DFT results

Experiment gives Ti3InN (Pm-3m) a density of 6.15 g/cm³ (cubic, X-ray density). At the r²SCAN level, inverse perovskite Ti3InN shows a zero-point lattice expansion ΔV/V of 0.49 % of volume, an average atomic volume at 300 K of 14.87 Å³/atom, a ρ(300 K) of 6.09 g/cm³, a bulk modulus K0 in the static approximation of 150 GPa, a bulk modulus at 0 K of 148 GPa and a bulk modulus at 300 K of 146 GPa.
In the lab, Y2C (R-3m) shows a volume of 22.71 Å³/atom (diffraction). According to r²SCAN+rVV10, diyttrium carbide electride has a zero-point lattice expansion ΔV/V of 0.41 % of volume, an average atomic volume at 300 K of 23.13 Å³/atom, a ρ(300 K) of 4.54 g/cm³, a bulk modulus K0 in the static approximation of 65 GPa, a bulk modulus at 0 K of 64 GPa and a bulk modulus at 300 K of 63 GPa.